Formula  Space group  System  Method  Volume [Å³ per atom]  measured
MgRuSb  Pnma  -  r²SCAN  19.1  -
rhombohedral perovskite BiAlO3  -  -  optB86b-vdW  11.1  -
α-Co  P63/mmc, No. 194  -2% strain applied along the [1-100] axis  EAM (force field)  11.1  unstrained Co (P63/mmc): volume 11.08 Å³/atom (diffraction)
LuCo3  R-3m, No. 166  -  r2SCAN+D4  13.9  -
Na6PdSn2  R-3m, No. 166  -  DFT-LDA  25.6  -
lautite (CuAsS)  -  -  GGA-PBEsol  18.9  volume 19.35 Å³/atom (298 K, diffraction)
CaBi2O6  P-31m, No. 162  -  r²SCAN  14.7  -
SrCa2O3  P-3m1  at 2 GPa  GGA-PBEsol  14.4  -
ordered Al0.5In1.5SSe2  Cm, No. 8  -  GGA-PBEsol  31.5  -
Ti3CrCo6Si2  P3m1  -  r²SCAN  12.2  -
Ba2NiCuAs2  P-6m2  -  GGA-PBEsol  23.6  -
fluorite-type LaH2  Fm-3m, No. 225  +3% (110) biaxial strain  HISS  15.7  unstrained LaH2 (Fm-3m): volume 15.00 Å³/atom (diffraction)
MgNi4H5  I4/m  -  r²SCAN  6.8  -
Sc3Ni2Sn4  C2/m, No. 12  -  r²SCAN  20.4  -
KAlSi3O8  P-1, No. 2  -  r²SCAN  14.0  -
NaBaTaSe4  P21/m, No. 11  -  r2SCAN+rVV10  30.0  -